- cubic In₄AsBi₃ (P4̄3m, no. 215): DFT (PBEsol) G_VRH 15.31 GPa, Hill Young's modulus E_H 40.66 GPa, C11 53.68 GPa, C12 32.32 GPa, C44 19.48 GPa, VRH Poisson's ratio 0.328
- rhombohedral Sn₂GeSi₇ (R3m, no. 160): PET-OMAD-S (machine-learned potential) G_VRH 36.94 GPa, Hill Young's modulus E_H 94.42 GPa, C11 125.4 GPa, C12 45.52 GPa, C13 39.72 GPa, C33 137.9 GPa
- rhombohedral Ru₂LuLaO₆ (R3, no. 146): SevenNet-0 (machine-learned potential) (remark: doubtful: it relaxed to a cell whose proportions differ from the given one's by over 8%) G_VRH 37.24 GPa, Hill Young's modulus E_H 100.9 GPa, C11 177.2 GPa, C12 109.7 GPa, C13 79.52 GPa, C33 158.8 GPa
- rock-salt SnTe: r2SCAN meta-GGA G_VRH 30.75 GPa, Hill Young's modulus E_H 74.87 GPa, C11 126.9 GPa, C12 2.76 GPa, C44 18.42 GPa, VRH Poisson's ratio 0.217 [observed: shear modulus 19.7 GPa (ultrasonic pulse echo), Young's modulus 51.2 GPa (ultrasonic pulse echo), C11 112.5 GPa (298 K), C12 2.1 GPa (298 K), C44 9.7 GPa (single crystal), Poisson's ratio 0.267 (isotropic average of measured elastic constants)]
- tetragonal GaCu₂Ge₃ (P4̄m2, no. 115): MACE-MPA-0 (machine-learned potential) G_VRH 10.47 GPa, Hill Young's modulus E_H 29.84 GPa, C11 80.47 GPa, C12 65.87 GPa, C13 53.33 GPa, C33 91.36 GPa
- rhombohedral Bi₂CuK₄Rb (R3̄m, no. 166): PET-MAD-S 1.6 (machine-learned potential) G_VRH 5.29 GPa, Hill Young's modulus E_H 14.35 GPa, C11 30.97 GPa, C12 10.74 GPa, C13 5.36 GPa, C33 44.91 GPa
- HfYB4 (Pmmm): PET-OMAD-S (machine-learned potential) G_VRH 179.3 GPa, Hill Young's modulus E_H 411.4 GPa, VRH Poisson's ratio 0.147, longitudinal wave speed c_L in a polycrystal 7.348 km s⁻¹, transverse elastic wave velocity in the polycrystal 4.725 km s⁻¹, Debye temperature from elastic constants 700.9 K
- tetragonal Al₃Ag₄MgCa₂ (P4̄m2, no. 115): PET-MAD-S 1.6 (machine-learned potential) G_VRH 16.57 GPa, Hill Young's modulus E_H 45.50 GPa, C11 76.39 GPa, C12 42.56 GPa, C13 57.53 GPa, C33 74.72 GPa